First-principles data

## PrAuSn in #186
r²SCAN results
imaginary part of the interband dielectric function at 3 eV: 13
imaginary part of the interband dielectric function at 5 eV: 7.9

## L21 Cu2ZnAl
r²SCAN results
L*: 82
CIELAB a*: -2
CIELAB b* (+ yellow, − blue): -3
C*_ab: 4

## beta-Si3N4 in P63/m, Br on N's site, site 2c at 1/3 2/3 0.25
DD-RSH-CAM results
remark: further charges may be stable
PL FWHM (300 K, electron capture, initial charge +2): 0.89 eV

## Ac2ScInO6 in #14
r²SCAN results
electron band mass: 0.40 mₑ

## YRuSi in #62, Ru_Si + Si_Ru antisite pair, charge: 0
r²SCAN results
antisite pair formation energy (nearby sites): 2.61 eV

## Hf2Ti2O in #164
PBEsol+DMFT results
largest persistent d-electron local moment in the paramagnet: 0.191 μB
largest instantaneous d-shell magnetic moment: 1.666 μB
quasiparticle mass enhancement factor m*/m_b: 1.206

## KAl3(SO4)2(OH)6 in R-3m
r²SCAN results
B/G: 1.23
longitudinal speed of sound: 6.88 km s⁻¹
transverse wave speed c_T: 4.30 km s⁻¹
Debye-averaged speed of sound: 4.74 km s⁻¹
T_D: 669 K
minimum phonon thermal conductivity: 1.9 W/(m K)

## MgZrCuAg in #216
r²SCAN results
average volume per atom: 17.5 Å3/atom

## Y4ScSe4 in I4/m
r²SCAN results
E_f: -1.71 eV/atom

## At2Cl in #5
r2SCAN+rVV10 results
At 6p electron count per atom (filled states): 4.8
DOS-weighted average of E − E_VBM over occupied At 6p states: -1.68 eV
Cl 3p electron count per atom (filled states): 5.3
DOS-weighted average of E − E_VBM over occupied Cl 3p states: -3.00 eV

## Tl3UI7 in P1
r2SCAN+U results
convex hull distance ΔE_hull: 67 meV/atom
D_calc: 5.48 g/cm^3

## quaternary Heusler VFeCoAl in #216
r²SCAN results
imaginary part of the interband dielectric function at 0.5 eV: 15
imaginary part of the interband dielectric function at 0.75 eV: 22
imaginary part of the interband dielectric function at 1 eV: 23
imaginary part of the interband dielectric function at 1.25 eV: 26
imaginary part of the interband dielectric function at 1.5 eV: 25
imaginary part of the interband dielectric function at 2 eV: 29

## ScAl3N4 in #8, point defect Zr_Sc
r2SCAN with HSE06 band edges results
remark: further charges may be stable
zero-phonon energy for hole capture at a centre of charge 0: 4.06 eV
Franck–Condon relaxation energy on hole trapping by the 0 charge state: 0.81 eV
mean phonon energy ħω for hole capture at q = 0: 72 meV
lower limit of the Huang-Rhys parameter for hole capture at q = 0: 11.2
ΔE_b (classical, nonradiative hole capture, q = 0): 3.28 eV
luminescence band maximum for radiative capture of a hole by the defect with charge 0: 3.25 eV

## La2Mg4PdAg in Amm2
r²SCAN results
bulk elastic modulus: 52 GPa

## Y2WO6 in P212121, O vacancy, site 4a at 0.08 0.84 0.03
r2SCAN with HSE06 band edges results
remark: further charges may be stable
zero-phonon energy for hole capture at a centre of charge +1: 3.96 eV
Franck–Condon relaxation energy on hole trapping by the +1 charge state: 1.37 eV
mean phonon energy ħω for hole capture at q = +1: 56 meV
lower limit of the Huang-Rhys parameter for hole capture at q = +1: 24.7
ΔE_b (classical, nonradiative hole capture, q = +1): 1.22 eV
luminescence band maximum for radiative capture of a hole by the defect with charge +1: 2.59 eV

## B2 RuAl in #221
revTPSS results
calculated energy band gap: 0.00 eV
measured: band gap 0 eV (metallic, no gap)

## KBiP2Se6 in P21, at 300 K
r2SCAN+rVV10 results
median mean free path (MFP) of heat-conducting phonons: 19 nm
median heat-carrier speed: 1.4 km s⁻¹
median lifetime of the phonons responsible for heat conduction: 10 ps

## MnPtTe4 in #12
r2SCAN+rVV10 results
DOS at the Fermi level: 0.32 per eV per atom

## Cd2B2O5 in #2, point defect Mn_Cd, site multiplicity 2, Wyckoff letter i, coordinates 0.25, 0.78, 0.63
r2SCAN with HSE06 band edges results
number of singly occupied orbitals in the +2 charge state: 3
number of singly occupied orbitals in the +1 charge state: 4
number of singly occupied orbitals in the 0 charge state: 5

## 8H-SiC in P63mc, P on C's site, site 2b at 1/3 2/3 0.47, in the growth that favours it most
r2SCAN with HSE06 band edges results
defect formation energy with E_F halfway between the VBM and CBM: 1.23 eV

## Mg2ZnSeS2 in #36
r²SCAN results
shear modulus μ: 23 GPa
Young's modulus E: 61 GPa

## CaFe2N3 in #36, double counting: fixed, bands: pbesol, kelvin: 600
PBEsol+DMFT at 600 K with a fixed double counting results
minimum of the magnetic-ion character at the VBM and at the CBM (DMFT, 0 if gapless or if the gap is set by a wide band): 0.00 %

## C20H12F6O4 in #2
r2SCAN+rVV10 shifted to the HSE06 gap results
real part of the refractive index at 589 nm with the electric field 29° off the a axis: 1.49
refractive index at 19° from [001] at a wavelength of 589 nm: 1.81
index of refraction at 51° to the b-axis for a wavelength of 589 nm: 2.13

## Nb2Si in #140, (101)-oriented surface, 7.8 Å thin film
HSE results
remark: doubtful: it includes the strain energy of another functional's geometry
surface energy γ: 2.59 J/m²

## YCuOSe in #129, (101)-oriented surface, Y termination above CuO
r²SCAN results
energy of filled surface states above the top of the valence band: 0.24 eV
surface LUMO depth below the bulk conduction band minimum: 0.18 eV
direction-averaged surface stress (tensile positive): 0.2 N/m

## TeO3 in #167, biaxial ε_∥ = -1.6%, (10-10) plane
HSE results
calculated minimum direct band gap: 3.185 eV

## CsBiSnCl6 in #149
r2SCAN+rVV10 results
VB1–VB2 splitting: 0.90 eV

## TiSi4C5 in #156
HSE results
remark: doubtful: it includes the strain energy of another functional's geometry
E_f: -0.24 eV/atom

## Zr5Sn3Te in #193
r²SCAN results
imaginary part of the interband dielectric function at 3 eV: 15
imaginary part of the interband dielectric function at 5 eV: 10

## CsPbIrH6 in #156, lattice fixed to that of RbPbIrH6
DFT-LDA results
lowest zone-center optical phonon frequency (negative if imaginary): 25.16 cm-1
average high-frequency dielectric constant: 6.182
isotropically averaged refractive index n(λ → ∞): 2.486
signed birefringence (n_ε − n_ω): -0.470

## beta-Ga2O3, C_O-Ga_i pair
r²SCAN results
remark: C_O–Ga_i(+6) may not be converged
pair binding energy (C_O^{•••} + Ga_i^{•••} → (C_O-Ga_i)^{••••••}, > 0 is attractive): -1.58 eV

## Rb2SmInI6 in #146
r2SCAN+rVV10 results
distance between the nearest samarium and iodine atoms: 3.07 angstrom
distance between the nearest indium and iodine atoms: 3.34 angstrom
distance between the nearest rubidium and iodine atoms: 3.62 angstrom